compound & space group & case & theory & result & experimental value \\
\hline
Ag$_3$Pb & Pm$\bar{3}$m & - & DFT (PBEsol) & direction-averaged CLTE at 300 K 24.34 ppm/°C; Grüneisen coefficient at a temperature of 300 K 2.977; heat capacity at 300 K under constant pressure 105.56 J/(mol K); absolute entropy at 298.15 K 201.52 J/(mol K) & - \\
aluminum (Al) & Fm$\bar{3}$m & - & DFT (PBEsol) & direction-averaged CLTE at 300 K 19.15 ppm/°C; Grüneisen coefficient at a temperature of 300 K 2.026; heat capacity at 300 K under constant pressure 23.78 J/(mol K); absolute entropy at 298.15 K 26.69 J/(mol K) & linear thermal expansion coefficient = 23.5 10⁻⁶/K (99.8% purity), Grüneisen parameter = 2.22 (298 K, from compiled expansion), heat capacity = 24.3 J/(mol K) (300 K), standard entropy = 28.3 J/(mol K) (298.15 K) \\
Li$_2$BiSe$_2$Br & R3m & - & PBEsol, quasi-harmonic to first order, at constant pressure, with the electrons' part, if any & molar heat capacity C$_p$ at 300 K using the PBEsol functional 143.4 J/(mol K) & - \\
rock-salt hafnium monocarbide (HfC) & - & - & DFT (PBE) & direction-averaged CLTE at 300 K 5.699 ppm/°C; Grüneisen coefficient at a temperature of 300 K 1.624; heat capacity at 300 K under constant pressure 38.52 J/(mol K); absolute entropy at 298.15 K 40.52 J/(mol K) & linear thermal expansion coefficient = 6.6 10⁻⁶/K (mean), heat capacity = 37.4 J/(mol K) (B1), standard entropy = 9.85 cal/(mol K) (298 K) \\
LiTl4Cl5 & P4/m & element: Li & PBEsol, harmonic & ratio of upper to lower edge frequency of the lowest phonon band gap (PBEsol, 1 if no gap) 1.12; E$_{ZPE}$ from PBEsol phonons 18.2 meV atom⁻¹; PBEsol vibrational entropy S$_{vib}$ at 298 K 508 J/(mol K); harmonic C$_v$(298 K) from PBEsol 243 J/(mol K); average Li vibrational frequency (PBEsol) 258 cm-1; one-dimensional root mean square displacement of lithium atoms at 298 K (PBEsol) 0.184 Å & - \\
LiGaS2 & I-42d & - & PET-OMAD-S (machine-learned potential) & minimum optical phonon frequency ω$_{min}$ at the Γ point (imaginary modes negative) 112.6 cm-1; direction-averaged CLTE at 300 K 9.171 ppm/°C; Grüneisen coefficient at a temperature of 300 K 0.680; heat capacity at 300 K under constant pressure 87.12 J/(mol K); absolute entropy at 298.15 K 103.36 J/(mol K) & LiGaS2 (Pna21): linear thermal expansion coefficient = 18.9 10⁻⁶/K (along b, 303 to 723 K, high-temperature powder X-ray diffraction), heat capacity = 90.08 J/(mol K) (300 K, DSC) \\
LiMg$_3$S$_2$Br$_3$ & P3m1 & - & r2SCAN+rVV10, harmonic & ω$_{upper}$/ω$_{lower}$ of the lowest phonon gap (r2SCAN, 1 if none) 1.15; zero-point energy (r2SCAN) 36.7 meV atom⁻¹; vibrational entropy S$_{vib}$ at 298 K (r2SCAN) 288.9 J/(mol K); molar heat capacity at constant volume at 298 K (harmonic, r²SCAN) 204.3 J/(mol K) & - \\
zinc-blende ZnS & - & - & PET-OMAD-S (machine-learned potential) & direction-averaged CLTE at 300 K 6.226 ppm/°C; Grüneisen coefficient at a temperature of 300 K 0.729; heat capacity at 300 K under constant pressure 45.22 J/(mol K); absolute entropy at 298.15 K 58.98 J/(mol K) & linear thermal expansion coefficient = 6.6 10⁻⁶/K (zinc blende, 298 K), Grüneisen parameter = -0.14 (zincblende, low-temperature limit, from thermal expansion), heat capacity = 46 J/(mol K) (298.15 K, evaluated table of thermochemical data), standard entropy = 57.7 J/(mol K) (298 K, more stable of two crystalline forms) \\
RbMgAs & P4/nmm & temperature: 300 & self-consistent phonons (a learned potential corrected by PBEsol, on DFT's structure as the potential relaxed it when warm) & vibrational entropy at 300 K (SCPH, PBEsol-corrected ML potential) 116.1 J/(mol K); lowest dynamically stable temperature from SCPH with a PBEsol-corrected potential 0.0 K & - \\
AlB2-type scandium diboride (ScB2) & P6/mmm & - & DFT (PBEsol) & absolute entropy at 298.15 K 33.36 J/(mol K) & - \\
K$_3$ScB$_2$O$_6$ & Pnnm & - & a learned potential, quasi-harmonic to first order, at constant pressure, on a structure that the potential relaxed and DFT didn't & constant-pressure heat capacity at 300 K from a machine-learning potential 212 J/(mol K) & - \\
InB$_3$P$_4$ & I$\bar{4}$2m & - & DFT (PBEsol) & minimum optical phonon frequency ω$_{min}$ at the Γ point (imaginary modes negative) 143.2 cm-1; direction-averaged CLTE at 300 K 3.779 ppm/°C; Grüneisen coefficient at a temperature of 300 K 0.703; heat capacity at 300 K under constant pressure 143.12 J/(mol K); absolute entropy at 298.15 K 128.96 J/(mol K) & - \\